* cadmium(II) oxide (P42/mnm): LDA V/N 16.1 A^3/atom [lab value: CdO (Fm-3m): volume = 12.94 Å³/atom (diffraction)]
* α-quartz silicon dioxide(10-10) surface (P3221), outermost layer Si, subsurface O: r2SCAN specific surface energy 2.35 J/m2 [lab value: surface energy = 1.03 J/m² (quartz, single crystal, (10-10) face, fracture surface energy)]
* RbHI2 (I4/mcm): r2SCAN ε(0) 8.6
* ZrO2 (100) [Pca21] covered by SrZn2As2 (0001) [P-3m1]: r2SCAN+rVV10 work of separation per unit area 0.870 J/m2, closest atomic contact across the interface 2.00 Å, interface dipole 0.505 eV
* α-beryllia, hydrogen–hydrogen defect pair (H_{i}–H_{i}): r2SCAN binding energy Eb (energy released on pairing) for H_{i}^• + H_{i}^• ⇌ (H_{i}-H_{i})^•• -0.52 eV, binding energy Eb (energy released on pairing) for H_{i}′ + H_{i}^• ⇌ (H_{i}-H_{i})^× 2.62 eV, binding energy Eb (energy released on pairing) for H_{i}′ + H_{i}′ ⇌ (H_{i}-H_{i})′′ -0.31 eV
* Th3AmO8 (R-3m): r2SCAN shifted to the HSE06 gap refractive index extrapolated to infinite wavelength 2.09, clamped-ion dielectric permittivity ε(∞) 4.38, refractive index at a wavelength of 589 nm 2.14, optical birefringence (λ → ∞) 0.030, birefringence at a wavelength of 589 nm 0.029, direct absorption edge (α = 1 μm⁻¹) 2.68 eV
* V3NbMn2 (P4/mmm): PBEsol density ρ 7.713 g/cm3, ⟨dNN⟩ 2.502 Å, unit-cell edge length a 2.878 Å, cell parameter along the c axis 9.245 Å, average distance from the Mn site to its 14 nearest neighbors 2.664 Å
* WCo3 (P-6m2), (11-20) surface: r2SCAN E_vac − EF 4.20 eV